Simulation summary

AM05 predicts that K2Na2CuPdS4 (Cm) has an average DOS within approximately ±0.4 eV of the Fermi level of 0.218 states/eV per atom. HSE06 hybrid DFT predicts that K4La3NpSe8 (R-3m) has a calculated bandgap of 2.0 eV. r2SCAN meta-GGA predicts that RuGa3 (P42/mnm) (at T = 300 K) has a frequency at which the normalised accumulated lattice thermal conductivity for 100 nm crystallites reaches 50% of 77 cm^-1 and a frequency at which the normalised accumulated lattice thermal conductivity for 100 nm crystallites reaches 90% of 197 cm^-1. r2SCAN meta-GGA gives Zr2Mn (C2/m) (remark: With all its spins parallel, the crystal lies 10 meV per spin above this order in r2SCAN, which is far less than in the model. So its spins don't follow the model, and none of these values can be relied on) a mean-field ordering temperature of 723 K, a Curie–Weiss θ of 424 K and a magnon bandwidth W of 212 meV. DFT (PBEsol) gives TaNbFe4Pt2 (P4/mmm) (spin polarisation off) a volume per atom of 13 Å^3/atom. MACE-MPA-0 (machine-learned potential) gives InGa3NP2As (Pmm2) ((001)-plane biaxial strain: -1.5%) a lowest Γ-point phonon frequency excluding acoustic modes (imaginary reported as negative) of 67.26 cm^-1. r2SCAN's bands fitted to HSE06's (with spin-orbit coupling) gives CdGaSbS (R3m) a HSE06 band gap of the underlying bands, including spin–orbit coupling of 0.68 eV. r2SCAN meta-GGA predicts that the YbPb (101) surface (P4/mmm) (top layer YbPb, then YbPb) has a tensile surface stress τ averaged over in-plane directions of 1.2 N/m. r2SCAN+rVV10 gives Tl2Ca(SeO3)2 (C2/m) an EFG tensor eigenvalue Vzz for Se of -33.1 ×10²¹ V/m² and a η of the EFG at Se of 0.03. r2SCAN+rVV10 gives a film of V2AlC(0001) (P63/mmc) on LaTaO4(100) (P21/c), lattice match 2 (remark: this method failed a lab check: work of separation) a work of separation W_sep of 1.63 J m⁻². r2SCAN+rVV10 gives CeY2In3Te6 (C2/m) a saturation magnetisation μ_0M_s of 0.028 T. r2SCAN+rVV10 gives C20H14CuN10O14S4 (P-1) an EFG tensor eigenvalue Vzz for Cu of -12.4 ×10²¹ V/m², a η of the EFG at Cu of 0.13, an unsigned quadrupole coupling constant (QCC) of Cu of 66.0 MHz and a highest-frequency Cu NQR line of 33.1 MHz. r2SCAN meta-GGA gives Pu2Rh2In (P4/mbm) a D(EF) of 1.26 per eV per atom. r2SCAN meta-GGA gives Sr2MgH6 (P-3m1) (remark: doubtful) an electron effective mass of 0.42 m₀. r2SCAN+rVV10 gives SrIn2P2 (P21/m) a bulk-to-shear modulus ratio of 1.56, a longitudinal wave speed cL of 4.31 km s⁻¹, a transverse speed of sound of 2.54 km s⁻¹, a vm of 2.81 km s⁻¹, a Debye temperature θD of 283 K and a κ_min of 0.60 W m⁻¹ K⁻¹. r2SCAN+rVV10 gives K4LaCe3S8 (R-3m) an average partial charge on potassium by Bader partitioning of 0.81 e, an average partial charge on lanthanum by Bader partitioning of 1.92 e, an average partial charge on cerium by Bader partitioning of 1.88 e and an average partial charge on sulfur by Bader partitioning of -1.35 e. In the lab, Bi2TeSe2 (alloy, R-3m) shows a band gap of 0.25 eV (ARPES at 10-80 K). HSE06 hybrid DFT gives skippenite (Bi2TeSe2) a calculated bandgap of 1.2 eV. r2SCAN meta-GGA predicts that YAuGa (P63/mmc) has an unscreened Drude plasma energy of 5.34 eV, a minimum principal-axis bare plasma energy ħω_p,min of 4.41 eV, a first (lowest) plasmon energy of 12.74 eV, a plasmonic quality factor −ε1/ε2 at 633 nm of 0.24, a solar absorptance at zero transmittance of 42 % and a luminous transmittance of a 10 nm thick film of 36 %. r2SCAN+SOC gives C22H16N2O2 (P-1) a valence-band spin splitting of 0.00 meV, a k-linear spin-splitting coefficient of the valence band of 0.00 eV Å, a conduction-electron spin splitting of 0.00 meV and a k-linear conduction-band spin-splitting coefficient of 0.00 eV Å. r2SCAN+rVV10 predicts that the Cs2AgCl3 (100) surface (Pnma) (top layer Cs, then Cl, from the bulk band edges) has a surface electron affinity χ of 1.5 eV. HSE06+SOC predicts that the junction between InAs1−xPx (x = 0.9375) and InAs1−xPx (x = 0.125), coherently strained to (001)-oriented InAs has a barrier height for electrons going from InAs0.0625P0.9375 to InAs0.875P0.125 of -0.376 eV, a barrier height for holes going from InAs0.0625P0.9375 to InAs0.875P0.125 of -0.189 eV, a calculated band gap of InAs0.0625P0.9375 of 0.947 eV and a calculated band gap of InAs0.875P0.125 of 0.382 eV. HSE06 hybrid DFT gives Si at the Hf position paired with F at the O position in hafnium zirconate (HfZrO4) (Pc) (atomically ordered alloy) a pairing energy for (F_O–Si_Hf)^{+1} formed from F_O^{+1} + Si_Hf^{0} (energy cost of separating the pair) of 0.81 eV. r2SCAN+rVV10 gives K3GaSe3 (P21/c) an average partial charge on potassium by Bader partitioning of 0.80 e, an average partial charge on gallium by Bader partitioning of 1.03 e and an average partial charge on selenium by Bader partitioning of -1.15 e. r2SCAN meta-GGA gives Pd3B on InGaAs2(110) an interface energy per unit area of 0.40 J m⁻². When Ga2Se3 (F-43m) is measured, the refractive index is 2.7 (Wemple-DiDomenico fit to the index from reflectance below the gap). When Ga2Se3 (phase not stated) is measured, the electronic permittivity is 8.9. DFT (PBEsol) predicts that digallium triselenide (Ga2Se3) (I41md) has a lowest Γ-point phonon frequency excluding acoustic modes (imaginary reported as negative) of 42.58 cm^-1, an ε∞ (isotropic average) of 6.254, a zero-frequency electronic refractive index (directional average) of 2.501 and a birefringence (ne − no) of -0.101. HSE06 hybrid DFT predicts that LaPtGaN (P4/nmm) has an average DOS within approximately ±0.4 eV of the Fermi level of 0.240 states/eV per atom. r2SCAN+rVV10 predicts that La2GeS5 (P21/c) has a DOS effective mass md* of the conduction band of 3.6 m₀, a conduction band effective density of states Nc at room temperature of 1.7e+20 cm^-3, a ΔE to next CB of 0.00 eV, an effective mass of a hole (m*h) of 1.7 m₀, a hole density-of-states effective mass of 2.2 m₀ and a VB effective density of states at room temperature of 8e+19 cm^-3. mBEEF gives Mn6CAs2 (P-31m) (at 10 GPa) (remark: doubtful: the cell isn't fully relaxed) a volume per atom of 12 Å^3/atom. r2SCAN+rVV10 predicts that C12H6O4·2H2O (P-1) has an energy above the hull (EAH) of 294 meV atom⁻¹, a cohesive energy per atom of 5.10 eV per atom and a theoretical density of 1.54 g cm⁻³. r2SCAN meta-GGA gives Zn2SeS (P-4m2) (remark: signs depend on the cell's orientation) a bare electronic contribution to r51 of -1.73 pm/V and a bare electronic contribution to r13 of -1.73 pm/V. r2SCAN meta-GGA gives YRuRh2B (P4/mmm) an average Bader volume of Y of 13.2 Å³, an average Bader volume of Ru of 17.6 Å³, an average Bader volume of Rh of 17.6 Å³ and an average Bader volume of B of 6.7 Å³. r2SCAN meta-GGA gives ZrNbRu2 (P4/mmm) an interband ε2 at 0.5 eV of 75, an interband ε2 at 0.75 eV of 48, an interband ε2 at 1 eV of 28, an interband ε2 at 1.25 eV of 22, an interband ε2 at 1.5 eV of 19 and an interband ε2 at 2 eV of 24.